Reported measurements

composition	conventional cell volume (experimental) [Å³]
SrCu4As2 (R-3m, hexagonal axes, Z = 3, diffraction)	359
Ba2CaWO6 (Fm-3m, Z = 4)	590
ZnFe2O4 (spinel, Fd-3m, Z = 8, 948 K, formed by heating natural sphalerite in air, in-situ XRD)	611
CoPt3 (ordered Cu3Au type, Pm-3m, Z = 1)	56
Ba2RuO4 (K2NiF4 type, I4/mmm, 14 atoms per cell, powder, synthesised at 65 kbar and 1200 C, x-ray diffraction)	214
SmGa8Cu4 (P6/mmm, 39 atoms per cell, 298 K, diffraction)	586
ZrB12 (Fm-3m, Z = 4)	403
GdAlO3 (Pnma, 20 atoms per cell, 295 K, diffraction)	208
Co3B7BrO13 (Pca21, Z = 4, diffraction)	889
Mn2AsHO5 (Pnnm, 36 atoms per cell, 293 K, diffraction)	469
Ba2MgB6O12 (R-3, hexagonal axes, Z = 3, 293 K, diffraction)	729
PuFe2 (Fd-3m, 24 atoms per cell, X-ray diffraction)	372
GdFePO (P4/nmm, 8 atoms per cell, powder)	121
Ba3Tb2O5Cl2 (I4/mmm, Z = 2, single crystal, 200 K, single-crystal X-ray diffraction)	486
Ca3Be2Si3H2O12 (P42/n, 88 atoms per cell, diffraction)	947
TiC (fcc, Fm-3m, 8 atoms per cell, X-ray diffraction)	81
TbOF (rhombohedral, R-3m, hexagonal axes, Z = 6)	245
EuIrSn2 (Cmcm, 16 atoms per cell, X-ray diffraction)	367
H8C5SN4O (P21/c, 76 atoms per cell, 293 K, diffraction)	778
Li2Te (antifluorite, Fm-3m, Z = 4)	275
La (β (fcc), Fm-3m, 4 atoms per cell, 99.6% pure)	150
TbInAu (P-62m, 9 atoms per cell, diffraction)	202
Zr (bcc, Im-3m, 2 atoms per cell)	47
NaC (I41/acd, Z = 16, diffraction)	548